| compound | space group | system | functional | remark | result | experiment |
|---|---|---|---|---|---|---|
| Cr2 Ge1 O8 Se1 | No. 65 | - | r²SCAN+U | without scattering by spins | κ_ph,a (300 K, r2SCAN+U BTE) 35.00 W/m-K; b-axis lattice thermal conductivity κ_l at T = 300 K from Boltzmann transport theory at the r²SCAN+U level 22.60 W/m-K; lattice thermal conductivity along the c axis at 300 K (BTE, r2SCAN+U) 42.94 W/m-K; largest eigenvalue of κ_lat (r2SCAN+U, phonon BTE, T = 300 K) 42.94 W/m-K; average lattice thermal conductivity of the isotopically pure crystal at 300 K (BTE, r2SCAN+U) 34.56 W/m-K | - |
| Mg1 Pd3 Sn3 | No. 148 | - | r²SCAN | - | nearest-neighbour Pd–Sn distance 2.68 Å; nearest-neighbour Mg–Pd distance 2.72 Å | - |
| Co2 P2 Ti1 | No. 164 | - | PET-OMat-S (machine-learned potential) | - | B_0 171 GPa | - |
| α-V₂O₅ | No. 59 | +0.75% shear strain between [010] and [100] | r²SCAN | without LO-TO splitting | highest-frequency Γ mode without LO–TO splitting 1054 cm^-1 | unstrained V2O5 (layered V2O5 (PDF 41-1426), Pmmn): highest zone-centre phonon 996 cm⁻¹ (powder, operando Raman spectroscopy) |
| Ga21 Ni10 Tb4 | No. 12 | - | r²SCAN | - | g(E_F) 0.28 per eV per atom | - |
| Co3 Nb4 | No. 191 | - | GGA-PBEsol | - | B_0 226 GPa | - |
| Ga3 Pt2 | No. 164 | (101̄0) facet, outermost layer Ga, subsurface PtGa | r²SCAN | - | work function Φ 4.2 eV | - |
| Hf3 O1 | No. 182 | - | r²SCAN | - | 5d-projected local density of states at the Fermi level per eV per hafnium atom 0.65; 2p-projected local density of states at the Fermi level per eV per oxygen atom 0.038 | - |
| Nb2 Si2 W1 | No. 127 | - | rVV10 | - | DOS within ~0.2 eV of E_F 0.567 states/eV per atom | - |
| Cr1 O4 W1 | No. 65 | - | r²SCAN+U | - | onset of opposite-spin states below the top of the valence band 1.53 eV; absolute difference between majority- and minority-spin CBM energies 1.07 eV | - |
| zinc-blende ZnS | - | Li atom occupying a Zn lattice site | r²SCAN with HSE06 band edges | further charges may be stable | unpaired-spin count for q = 0 1; unpaired-spin count for q = -1 0.00 | - |
| Gd2 Hf1 O5 | No. 15 | - | r²SCAN shifted to the HSE06 gap | - | index of refraction at 589 nm almost perpendicular to the ab-plane 1.97; real part of the refractive index at 589 nm with the electric field 7° off the a axis 2.02; refractive index n_b at 589 nm 2.03 | - |
| Co1 O14 S2 Tb2 Te2 | No. 2 | - | r²SCAN+U | - | total magnetization excluding 4f moments 3 μB per formula unit; magnetization excluding 4f moments 0.12 T | - |
| LaSc₀.₅Al₀.₅O₃/SrSn₀.₅Hf₀.₅O₃ heterojunction, strained to Ba₀.₅Pb₀.₅Zr₀.₅Ge₀.₅O₃ (001) | - | - | a dielectric-dependent hybrid + spin-orbit coupling | - | VBO (LaSc0.5Al0.5O3 − SrSn0.5Hf0.5O3) 0.683 eV; calculated band gap of LaSc0.5Al0.5O3 6.21 eV; calculated band gap of SrSn0.5Hf0.5O3 6.90 eV | - |
| Mg1 Pb3 Sn1 Te5 | No. 160 | - | r²SCAN | - | calculated density 7.131 g/cm³; mean nearest-neighbour distance 3.165 Å; cell length a 4.510 Å; cell parameter along the c axis 55.62 Å; mean distance d_avg of the 6 nearest atoms from the Te site 3.199 Å | - |
| Ba2 Ni1 Pt6 Si1 | No. 166 | - | r²SCAN | - | absorptive part of the interband relative permittivity at 3 eV 13; absorptive part of the interband relative permittivity at 5 eV 5.4 | - |
| Bi2 Mo1 Np1 O8 | No. 12 | - | r²SCAN+U | - | nearest-neighbour Np–O distance 1.95 Å; nearest-neighbour Mo–O distance 2.02 Å; nearest-neighbour Bi–O distance 2.25 Å | - |
| Cu3 Ge1 S4 | No. 121 | (102) facet | r²SCAN | - | work function Φ 5.5 eV | - |
| cubic strontium zirconate (100)/cubic gallium arsenide (100) interface, fit 2 | - | - | r²SCAN+rVV10 | - | ideal work of separation 1.36 J m-2; shortest film–substrate distance 1.88 Å; interfacial dipole shift -1.14 eV | - |
| TiPt2 | Immm | - | r²SCAN | metallic, and in good metals electrons carry most of the heat | K/G 2.88; longitudinal speed of sound 4.64 km s⁻¹; shear wave velocity 2.26 km s⁻¹; v_m 2.54 km s⁻¹; θ_Debye 305 K; minimum lattice contribution to the thermal conductivity 0.83 W/m-K | - |
| Cs1 H1 S1 | No. 87 | (101) facet, outermost layer H, subsurface CsS₂H, from the bulk band edges | r²SCAN+rVV10 | - | surface electron affinity 0.9 eV | - |
| HoRh2Si2 | I4/mmm | - | r²SCAN | - | B_0 169 GPa | - |
| CsTaSiSe5 | P-1 | - | r²SCAN+rVV10 | - | 5p orbital population per Cs atom (occupied states) 6.0; centroid of the occupied Cs 5p PDOS (E_VBM = 0) -7.79 eV; 5d orbital population per Ta atom (occupied states) 3.6; 3p orbital population per Si atom (occupied states) 2.3; 4p orbital population per Se atom (occupied states) 4.5; centroid of the occupied Se 4p PDOS (E_VBM = 0) -2.23 eV | - |
| Ga1 La2 Ni1 | No. 38 | no spin | r²SCAN | - | volume per atom 25 Å³/atom | - |
| Mg3 N6 Ti2 Zr1 | No. 12 | - | r²SCAN | - | hull distance 27 meV atom⁻¹; cohesive energy of the solid 5.63 eV per atom; calculated density 4.60 g/cm³ | - |
| Cd2 O8 Sn3 | No. 12 | - | SevenNet-0 (machine-learned potential) | - | lowest q = 0 optical phonon frequency ν_opt (minus sign if imaginary) 84.66 cm^-1 | - |
| TiHfWC3 | Imm2 | - | mBEEF | - | DOS within ~0.2 eV of E_F 0.283 states/eV per atom | - |
| Ag2PF6 | C2/c | - | r²SCAN | - | ΔH_f -2.1 eV per atom | - |
| Tl3Mn2NpSe6 | C2/m | - | r²SCAN+rVV10 | - | density of states at the Fermi level with spin-orbit coupling 0.31 per eV per atom | - |
| Be1 Mg1 Te2 | No. 122 | - | GW (G0W0@r²SCAN) | - | calculated band gap 3.5 eV | - |
| Ca1 Mg2 Te3 | No. 58 | - | r²SCAN+rVV10 | - | volume per atom 33 Å³/atom | - |
| Ag1 Ba6 Mg5 | No. 65 | - | r²SCAN | - | absorptive part of the interband relative permittivity at 3 eV 7.5; absorptive part of the interband relative permittivity at 5 eV 2.8 | - |